Calculations on magnesium metavanadate (MgV2O6) (No. 64) with r2SCAN+rVV10 yield a volume of 12.7 A^3/atom. Measurements on MgV2O6 (C2/m) find a volume of 11.28 Å³/atom (diffraction).